Computed values

Rb2As3 in Fmmm
functional: HSE06 hybrid DFT
calculated smallest direct gap: 0.94 eV

rock-salt CdS in Fm-3m, +0.5% uniaxial strain along [111]
functional: DFT (PBEsol)
volume: 19.8 A^3/atom
experimental value: unstrained CdS (F-43m): volume 24.81 Å³/atom (diffraction)

Nb₃W₂Mo₂ in P1̄, No. 2
functional: r2SCAN meta-GGA
stiffness coefficient c45: -19.0 GPa
stiffness coefficient c46: -23.2 GPa
stiffness coefficient c56: -2.4 GPa

TaRhCu₄ in F4̄3m, No. 216
functional: r2SCAN meta-GGA
density of states N(E) averaged over approximately E_F ± 0.2 eV: 0.279 states/eV per atom

CdZn₃O₄ in Pmn2₁, No. 31
functional: r2SCAN meta-GGA
first moment of the normalized cadmium partial phonon density of states: 123 cm^-1
first moment of the normalized zinc partial phonon density of states: 183 cm^-1
first moment of the normalized oxygen partial phonon density of states: 434 cm^-1

Mg₂Pd₆H in Fm3̄m, No. 225
functional: r2SCAN meta-GGA
mean Bader effective charge Q_B of Mg: 1.62 e
mean Bader effective charge Q_B of Pd: -0.53 e
mean Bader effective charge Q_B of H: -0.08 e

LaMnO₄ in P2₁/c, No. 14
functional: r²SCAN+U
remark: without LO-TO splitting
ω_max(Γ): 839 cm^-1

SrAl₂S₄ in Fddd, No. 70, Mn_Al, 32h site at (0.08, 0.3, 0.25)
functional: r²SCAN with HSE06 band edges
remark: further charges may be stable
charge-state transition level (+/0) referenced to the VBM: 1.02 eV
charge-state transition level (+/0) under the CBM: 3.79 eV
charge-state transition level (0/-) referenced to the VBM: 1.80 eV
charge-state transition level (0/-) under the CBM: 3.01 eV